According to r2SCAN+SOC, Ti2Rh (I4/mmm) (at 5 GPa) has an atomic volume of 14.8 Å3/atom.
According to r²SCAN, C2N2TaZr3 (R-3m, no. 166) (-1.5% (0001) biaxial strain) has a lowest zone-center optical phonon frequency (negative if imaginary) of 113.8 cm^-1.
According to r²SCAN, Ti3Zn7 (C2/m) has a C46 of 16.1 GPa.
At the r2SCAN+U level, Ge3Ni2O8 (C2/m, no. 12) shows a one-dimensional rms displacement of Ni atoms at 0 K of 0.039 Å, a one-dimensional rms displacement of Ge atoms at 0 K of 0.033 Å and a one-dimensional rms displacement of O atoms at 0 K of 0.050 Å.
According to r2SCAN+rVV10, C14H14Mn2N2O16P2 (P-1, no. 2) has a C24 of -3.7 GPa, a C25 of -4.9 GPa, a C26 of -1.3 GPa, a C34 of -1.8 GPa, a C35 of -1.7 GPa and a C36 of 16.4 GPa.
At the HSE06 level, RaCeMn2O5 (P4/mmm) shows a magnitude of the largest Mn magnetic moment within atomic spheres of 3.82 Bohr magnetons and a magnitude of the largest Ce magnetic moment within atomic spheres of 0.81 Bohr magnetons.
According to r2SCAN+rVV10, P63/mmc VP(10-10) on P6322 CaTa4O11(10-12) has a shortest interatomic distance across the interface of 1.80 Å and an interfacial dipole of 0.17 eV.
At the r2SCAN+rVV10 level, Ba2Ge2Bi (Cmmm) shows a wavelength of the reflectance dip of 620 nm and a reflectance at the local minimum of the reflection spectrum of 38 %.
At the r²SCAN level, EuCuSb (P63/mmc) shows a shear modulus of elasticity of 37.4 GPa, an E of 91.8 GPa, a negative ratio of transverse to axial strain of 0.23, a density of 7.57 g/cm3, a bulk modulus (K) of 52.8 GPa and an A^U of 0.49.
According to r²SCAN, CuBeAsO4 (I-4) has an energy above the hull (EAH) of 51 meV atom⁻¹, a crystal binding energy relative to isolated atoms of 4.71 eV atom⁻¹ and a density of 4.50 g/cm3.
At the r2SCAN+U level, Ca2ZnMnO5 (Cmc21) shows a per-atom electron population of the occupied Zn(3d) states of 9.9, a band center ε_3d − E_VBM of occupied Zn states of -4.79 eV, a per-atom electron population of the occupied Mn(3d) states of 4.8, a band center ε_3d − E_VBM of occupied Mn states of -4.18 eV, a per-atom electron population of the occupied O(2p) states of 5.2 and a band center ε_2p − E_VBM of occupied O states of -2.55 eV.
At the r²SCAN level, Li6YLuAs4 (C2/m) (+3% biaxial strain in the (100) plane) shows an atomic volume of 18.0 Å3/atom.
At the r²SCAN level, B2Pt6Y (P6/mmm, no. 191) shows a mean Bader effective charge QB of Y of 1.95 e, a mean Bader effective charge QB of Pt of -0.49 e and a mean Bader effective charge QB of B of 0.51 e.
According to HSE06 with spin–orbit coupling, holes in Sr6Y2Ga4O15 (C2) (remark: The holes are so heavy that they may hop rather than move in bands, which the calculation assumes) has a Seebeck coefficient (1e+18 cm⁻³ doping, 300 K) of 742 μV K⁻¹, a Seebeck coefficient (1e+19 cm⁻³ doping, 300 K) of 544 μV K⁻¹, a Seebeck coefficient (1e+20 cm⁻³ doping, 300 K) of 348 μV K⁻¹ and a Seebeck coefficient (1e+21 cm⁻³ doping, 300 K) of 166 μV K⁻¹.
According to PBEsol, CdCuLa2 (P4/mmm, no. 123) has an elastic stiffness constant C13 of 47.49 GPa, an elastic stiffness constant C33 of 63.94 GPa, an elastic stiffness constant C44 of 28.21 GPa, an isotropically averaged Drude plasma energy of 4.234 eV, a ħω_p,ab of 4.245 eV and a c-axis Drude plasma frequency of 4.211 eV.
According to r²SCAN, Ag2CdGa2S8Zn3 (P1, no. 1) has a slope of the VB edge energy vs. temperature at T = 300 K in a fixed cell of 0.15 meV/K, a VBM ZPR (fixed lattice) of 54 meV and a fixed-lattice ΔE_VBM(300 K) of 80 meV.
At the r2SCAN+U level, Fe5O12Si3 (Cc, no. 9) shows a compression modulus of 163 GPa.
According to r²SCAN, SrCa2MoO6 (P21/c) has a per-atom electron population of the occupied Mo(4d) states of 3.3, a band center ε_4d − E_VBM of occupied Mo states of -3.97 eV, a per-atom electron population of the occupied O(2p) states of 5.1 and a band center ε_2p − E_VBM of occupied O states of -1.78 eV.
According to r2SCAN with spin–orbit coupling, Cd2SiTe4 (I-42m, no. 121) has a spin-splitting energy ΔE (VB) of 0.00 meV, a linear-in-k valence-band spin-splitting parameter of 0.09 eV Å, a conduction-band spin splitting of 0.00 meV and a conduction-band spin-splitting constant α of 0.13 eV Å.
At the r2SCAN+rVV10 level, Br5GaGe (Cc, no. 9) shows a CBM effective mass of 0.93 m₀.
According to r2SCAN+rVV10, BaCdSbF (P4/nmm) has an atomic volume of 25.5 Å3/atom. Experimentally, it has a volume of 25.53 Å³/atom (200 K, diffraction).
At the r²SCAN level, calcium tantalum oxynitride (Pmc21, no. 26) shows a C11 of 380 GPa, a C12 of 97.6 GPa, a C13 of 92.8 GPa, a C22 of 304 GPa, a C23 of 89.2 GPa and a C33 of 298 GPa.
According to r²SCAN, Ba2Ag12In7 (P-6) has an electronic density of states at the Fermi level N(EF) of 0.29 per eV per atom.
According to r2SCAN+U+rVV10, ClNiO2Sb (P21/m, no. 11) has an in-plane electron mass of 12 m₀, an n-type DOS effective mass of 9.9 m₀, a conduction band effective density of states Nc at 300 K of 7.9e+20 cm^-3, an E(next same-spin CB) − E(lowest CB) of 0.01 eV, a hole effective mass of 1.1 m₀ and a mh* (∥ layers) of 0.75 m₀.